Computed values

compound, space group, case, theory, remark, calculated VBM–CBM gap [eV], lab value
niobium pentafluoride, P4/n, at a pressure of 1.5 GPa, vdW-DF, -, 4.64, -
AsFe4P, Imma, -, DFT-HSE06, not the ground state; doubtful: it relaxed to a cell whose proportions differ from the given one's by over 8%, 0.00, -
GaInTiZr, P4mm, -, HISS, -, 0.00, -
chalcopyrite silver gallium telluride, -, -, DFT-HSE06, -, 1.18, band gap = 1.35 eV (chalcopyrite)
Ba2CuGa2, C2/m, -, DFT-r2SCAN, -, 0.00, -
Au3SiP7, P21/m, -, DFT-HSE06, -, 0.25, -
KPZn, P6_3/mmc, -, DFT-HSE06, -, 1.67, -
As3SbSc6Se2, C2, -, DFT-HSE06, -, 0.00, -
TiWAl6, C2/m, +1% uniaxial strain along [100], LAK, -, 0.00, -
cubic spinel ZIS, -, -, DFT-HSE06, -, 2.36, "band gap = 2.4 eV (spinel, 80 K, photoluminescence and resonant Raman)"
MnSn2TeO8, Cmmm, -, r2SCAN+U, -, 0.00, -
Pb3HgS4, Pmm2, -, DFT-PBEsol, -, 0.00, -
Cl2P3Zn, P2, -, DFT-r2SCAN, -, 2.09, -
Br8Fe2NaTl, C2/m, -, DFT-HSE06, -, 2.80, -
InPS3Se, P1, -, DFT-HSE06, -, 3.09, -
AlCe2O6V, P2_1/c, -, DFT-HSE06, -, 2.68, -
In2LaYZn2, P-3m1, -, WC, -, 0.00, -
RbS2Yb, R-3m, -, DFT-HSE06, -, 2.25, -
C4Ge3, C2/m, -, AM05, -, 0.70, -
C7H9BrCuN, C2/c, -, DFT-HSE06, -, 2.72, -
hcp Ni, P63/mmc, +4.5% shear strain between [1-100] and [11-20], DFT-PBEsol, -, 0.00, "unstrained Ni (Fm-3m): band gap = 0 eV (a metal, no gap)"
lanthanum oxide hydroxide, P2_1/m, -, DFT-r2SCAN, -, 4.40, -
BeBrCl2Cs, Cc, under uniaxial strain of +2.4% in the [100] direction, r2SCANh, -, 6.41, -
Co3MoTi4, P4/mmm, -, HSE12, -, 0.00, -